DFT results

Formula, Symmetry, Case, Theory, Result, lab value
Ba2TaIrSe6, Pnnm, -, r2SCAN+rVV10, mass density 7.23 g/cm³; energy relative to competing phases 41 meV/atom; E_coh 5.03 eV/atom, -
MoN, #187, no spin, r²SCAN, bulk elastic modulus 369 GPa, "MoN (hexagonal delta, P63mc): bulk modulus 335 GPa (powder, synchrotron XRD in diamond-anvil cell)"
Pb2ZrTiO6, #99, -, GGA-PBE, static dielectric constant 153.4, "PbZr0.5Ti0.5O3 (tetragonal perovskite, mainly c-axis oriented, slight rhombohedral content, P4mm): static permittivity 250 (film, along c, 300 K, LCR meter)"
Rb2Au7As4, #5, -, GGA-PBE, net spin moment 0.00 Bohr magnetons per atom, -